Simulation summary

| compound | symmetry | system | functional | remark | result | experiment |
|---|---|---|---|---|---|---|
| SrVMnB₆ | Imm2 | double counting: fixed, kelvin: 600 | PBEsol+DMFT at 600 K with a fixed double counting | - | magnetic ions' share of the states at the poorer edge of the gap by DMFT, taken as 0 if there is no gap or a wide band sets it 0.0 % | - |
| scotlandite (lead sulfite) | - | - | DFT-HSE06 | - | calculated least direct gap 4.44 eV | - |
| TiZn₂ Laves phase | - | - | DFT-r2SCAN | - | largest atomic moment 1.09 μB; magnetisation 0.36 T; size of the spin polarisation at Fermi level 5 %; lead of parallel spins over the best other order 51 meV per magnetic atom | - |
| GaBP2 | P3m1 | +1% biaxial strain in the (0001) plane | HSE06@PBE | - | calculated band gap 1.1 eV | - |
| MoIrCo2 | P4/mmm | on the lattice of TaIrCo2 | DFT-PBEsol | - | mean distance to the nearest neighbour 2.612 Å; mean distance from the Mo site to its 12 nearest neighbours 2.618 Å | - |
| antifluorite rubidium sulfide | - | 4 GPa | DFT-PBEsol | - | lowest optical phonon at the zone centre (negative if imaginary) 102.6 cm⁻¹; mean lattice thermal conductivity at 300 K 4.695 W/(m K); mean lattice thermal conductivity at 300 K with a single isotope of each element 4.737 W/(m K) | - |
| BaTa₂O₆ (barium metatantalate) | P3̄1m | - | DFT-r2SCAN | - | net magnetic moment 0.0 μB per atom | - |
| GeB₂O₅ | Pna2₁ | - | DFT-r2SCAN | - | calculated band gap 5.9 eV | - |
| CsCl-type LiAg | Pm3̄m | - | DFT-PBEsol | - | density 6.340 g/cm³; mean distance to the nearest neighbour 2.693 Å; lattice constant a 3.110 Å; mean distance from the Li site to its 8 nearest neighbours 2.693 Å | density 5.99 g/cm³ (CsCl type), a = 3.168 Å (X-ray diffraction) |
| LaPdSnH₂ | P6₃/mmc | - | r²SCAN+rVV10 | - | calculated band gap 0.0 eV | - |
| BeS (beryllium sulfide) | P6₃/mmc | - | DFT-PBE | without LO-TO splitting | highest zone-center phonon frequency 584 cm⁻¹ | - |
| TiNbRu₂ | R3̄m | - | DFT-PBE | - | formation energy -0.5 eV per atom | - |
| SrCaSn | P6̄2m | - | DFT-r2SCAN | - | density 3.88 g/cm³; energy above competing phases 31 meV/atom; cohesive energy 3.16 eV/atom | - |
| InGa₂AlP₄ | I4̄2m | - | PET-OMAD-S (machine-learned potential) | - | elastic constant C44 50.13 GPa; Poisson's ratio (Hill average) 0.284; Vickers hardness (empirical estimate) 5.780 GPa; longitudinal speed of sound in a polycrystal 5.683 km/s; transverse speed of sound in a polycrystal 3.123 km/s; elastic Debye temperature 373.1 K | - |
| CrOCl (chromium(III) oxychloride) | I4/m | - | r²SCAN+rVV10 | - | calculated band gap 1.4 eV | CrOCl (Pmmn): band gap 3.2 eV |
| Na2CaZrO4 | P1 | - | DFT-r2SCAN | - | formation energy -2.9 eV per atom | - |
| Li₂SbAs | P2₁/c | - | r²SCAN, of the electrons alone, at long wavelengths | - | refractive index 3.779; birefringence 0.220 | - |
| KNa₂B₃O₆ | C2/c | - | DFT-r2SCAN | - | electronic permittivity 2.36; lowest optical vibration 72 cm⁻¹; highest vibration at Γ, with the longitudinal shift 1565 cm⁻¹; polar coupling factor 1/ε∞ − 1/ε0 0.296 | - |
| ScTaS₄ | P2 | - | derived from perturbation theory for the dielectric response (r²SCAN) | - | largest principal refractive index 3.22; largest principal Born charge of Sc 5.80 e | - |
| B32 LiZn | - | - | DFT-PBEsol | - | resistivity at 300 K 7 μΩ cm | - |
| GaP (gallium phosphide) | - | - | HSE06@PBE | - | calculated band gap 2.2 eV | band gap 2.26 eV (approximate) |
| SrCu | P6₃/mmc | - | DFT-PBE | - | density 3.97 g/cm³; energy above competing phases -39 meV/atom; cohesive energy 2.68 eV/atom; states at Fermi level 0.54 per eV per atom | - |
| Ca₄Bi₃Sb | Pm3̄m | - | DFT-r2SCAN | - | width of the clear window above the lowest plasmon 0.00 eV; width of the hyperbolic range of photon energy 0.00 eV; least plasma energy over polarisations 3.64 eV | - |
| Pb2CdWO6 | Pc | - | DFT-r2SCAN | - | density 9.35 g/cm³; energy above competing phases 6 meV/atom; cohesive energy 4.92 eV/atom | - |
| K2NiF4-type Ba₂ZrO₄ | - | - | DFT-r2SCAN | - | electronic permittivity 4.15; lowest optical vibration at Γ 83 cm⁻¹; highest vibration at Γ, with the longitudinal shift 643 cm⁻¹; mean frequency of the polar vibrations 123 cm⁻¹ | - |
| LaAlCO | P4/nmm | - | DFT-HSE06 | - | calculated least direct gap 2.19 eV | - |
| elpasolite Cs₂NaInF₆ | - | - | DFT-r2SCAN | - | static dielectric constant 6 | - |
| SnSe:Na ([Na] = 10^17 cm⁻³, growth temperature 295 °C, anion share 1) | - | - | VASP (PBEsol) | - | log10 of the holes per cm³ 19.49; acceptor level 0.00147 eV; log10 of the solubility per cm³ 20.31; supersaturation -0.523 eV | - |
| calcite-type cadmium carbonate | - | - | DFT-PBEsol | doubtful | lattice thermal conductivity across the c axis at 300 K 4.065 W/(m K) | - |
| ZrMoP | P6̄2m | - | DFT-r2SCAN | - | volume 16 Å³ per atom | - |
| K2NiF4-type strontium orthotitanate | - | (001)-plane biaxial strain: -2% | rigid-ion Morse (force field) | - | energy relative to the unstrained cell 7.175 meV/atom; mean in-plane stress, positive in tension -4.344 GPa | - |
| zinc aluminate spinel | Fd3̄m | - | DFT-PBEsol | - | calculated smallest direct gap 3.982 eV | - |